DFT results

At the an estimate of Ce³⁺'s light (r²SCAN+U ΔSCF and a learned potential's force constants, scaled to measurement) level, Lu2CaO4 (space group Pnma) shows a predicted energy of the 5d–4f luminescence of Ce³⁺ of 2.49 eV.
At the an estimate of Ce³⁺'s light (r²SCAN+U ΔSCF and a learned potential's force constants, scaled to measurement) level, Rb2NaYCl6 (space group Fm-3m) shows a predicted energy of the 5d–4f luminescence of Ce³⁺ of 3.45 eV.